trigonal YAlN₂ (P3m1, #156) / DFT-LDA / atomic volume: 13.8 Å^3/atom
MgO (F-43m) / r2SCAN meta-GGA / atomic volume: 11.8 Å^3/atom; vs experiment: MgO (Fm-3m): volume 9.34 Å³/atom (diffraction)
C11b Ti₂Pd, -1.5% biaxial strain in the (001) plane / revPBE / atomic volume: 16.4 Å^3/atom; vs experiment: unstrained Ti2Pd (I4/mmm): volume 16.00 Å³/atom (diffraction)
hexagonal TiSe (P6̄m2, #187) / PET-MAD-S 1.6 (machine-learned potential) / atomic volume: 17.2 Å^3/atom; vs experiment: TiSe (P63/mmc): volume 17.06 Å³/atom (diffraction)
orthorhombic NaCa₃SiSb (Pmc2₁, #26) / r2SCAN meta-GGA / atomic volume: 28.5 Å^3/atom
NaPd2H (Fd-3m) / DFT (PBEsol) / atomic volume: 15.5 Å^3/atom
cubic Cu (Fm3̄m, #225), +1.5% biaxial strain in the (001) plane / GFN1-xTB (tight binding) / atomic volume: 14.1 Å^3/atom; vs experiment: unstrained Cu (Fm-3m): volume 11.60 Å³/atom (diffraction)
rhombohedral Li₅AgO₃ (R3̄m, #166) / DFT (PBE) / atomic volume: 10.1 Å^3/atom
hexagonal GeSiC₂ (P6̄m2, #187), -2% uniaxial strain along [1-100] / r2SCAN+D3(BJ) / atomic volume: 14.8 Å^3/atom
monoclinic K₃TlAl₄Te₈ (Cc, #9) / r2SCAN meta-GGA / atomic volume: 35.8 Å^3/atom
trigonal InAlP₂ (P3m1, #156) / DFT (PBEsol) / atomic volume: 22.8 Å^3/atom
rhombohedral LiPF₆ (R3̄, #148) / DFT (PBE) / atomic volume: 12.1 Å^3/atom
rhombohedral MgGaF₃ (R3m, #160) / r2SCAN+rVV10 / atomic volume: 12.7 Å^3/atom
layered hexagonal ScN / PET-MAD-S 1.6 (machine-learned potential) / atomic volume: 13.3 Å^3/atom; vs experiment: ScN (Fm-3m): volume 10.94 Å³/atom (diffraction)
zincblende InP, at 3 GPa / PBEsol+SOC / atomic volume: 24.4 Å^3/atom; vs experiment: InP (F-43m) at ambient pressure: volume 25.03 Å³/atom (diffraction)
Rb2WN2F2 (Fmm2) / r2SCAN meta-GGA / atomic volume: 17.4 Å^3/atom
trigonal BaSb₂O₆ (P3̄1m, #162) / PET-OMat-S (machine-learned potential) / atomic volume: 16.4 Å^3/atom; vs experiment: volume 15.59 Å³/atom (294 K, diffraction)
tetragonal NdCu₂Sn₂ (P4/nmm, #129) / r2SCAN meta-GGA / atomic volume: 20.9 Å^3/atom
orthorhombic NaMnO₄ (Cmcm, #63) / DFT (PBE) / atomic volume: 16.6 Å^3/atom
hexagonal Hf₂Zr₂Al₃ (P6/mmm, #191) / r2SCAN meta-GGA / atomic volume: 19.3 Å^3/atom
hexagonal close-packed Zr, +1.2% uniaxial strain along [11-20] / MEAM (force field) / atomic volume: 23.3 Å^3/atom; vs experiment: unstrained Zr (P63/mmc): volume 23.28 Å³/atom (diffraction)
rhombohedral MgHgSe₂ (R3m, #160) / PET-OMat-S (machine-learned potential) / atomic volume: 28.8 Å^3/atom
hexagonal LuFe₄B (P6/mmm, #191) / r2SCAN meta-GGA / atomic volume: 12.7 Å^3/atom
AuIn2 (Fm-3m), -3% biaxial strain in the (001) plane / PBEsol+D3(BJ) / atomic volume: 21.8 Å^3/atom; vs experiment: unstrained AuIn2 (Fm-3m): volume 22.91 Å³/atom (diffraction)